Measured properties

compound & method & volume of the unit cell [Å³] \\
\hline
AuMg (CsCl type, Pm-3m, Z = 1) & experiment & 34.61 \\
LaH23C4N6Cl4O10 (Cmc21, 192 atoms per cell, 293 K, diffraction) & experiment & 2069 \\
Zr2Cr4Si5 (Ibam, 44 atoms per cell, diffraction) & experiment & 615.7 \\
Sr2Ti6O13 (C2/m, Z = 2, diffraction) & experiment & 520 \\